Calculated properties

We ran r²SCAN on B20 PtGa and found that its spectral width of the hyperbolic region is 0.00 eV, its C*_ab is 7, its perceptual lightness L* is 77, its a* (redness/greenness) is -7, its b* is 0.00 and its smallest eigenvalue of the plasma frequency tensor is 3.30 eV.

We ran r2SCAN+rVV10 on Ag1 P1 Rb2 (Cmcm) and found that its ρ is 4.23 g/cm³, its ΔE vs. competing phases is -55 meV per atom and its E_coh per atom is 2.51 eV atom⁻¹.

When CuInSe2 with 10^18 zinc dopant atoms per cubic centimetre, synthesized at 600 °C with the anion share set to 0.9 and the copper share to 0.8 is calculated with r2SCAN (remark: in holes, at the solubility limit), the log₁₀(doping limit/cm⁻³) is 21.07.

We ran GGA-PBEsol on B2 ScAg (Pm-3m) (at 7.5 GPa) and found that its volume per atom is 18.0 Å^3/atom. As measured, ScAg (Pm-3m) at ambient pressure has a volume of 19.86 Å³/atom (diffraction).

When Sr2CaTeO6 (R-3) is calculated with GGA-PBEsol, the total magnetic moment per atom is 0.00 μ_B/atom.

When Al2 Li1 (I4/mmm) (wavelength: 633, thickness: 10) is calculated with PBEsol, for the best-conducting or the mean polarisation (remark: above a zero of ε1 at 1.50 eV that is too damped to count), the lowest plasmon energy ħω_p (highest-conductivity or averaged polarization) is 13.63 eV.

When a two-dimensional structure of Ga1 S1 (180°-twisted bilayer with S in the hollow position) is calculated with PBE+D3, the calculated smallest valence-to-conduction band gap at the same k-point is 2.075 eV.

When La1 P1 S1 (Pnma) is calculated with r2SCAN+rVV10, the ρ is 4.93 g/cm³, the E_coh per atom is 5.48 eV atom⁻¹ and the DOS at the Fermi level is 0.005 per eV per atom.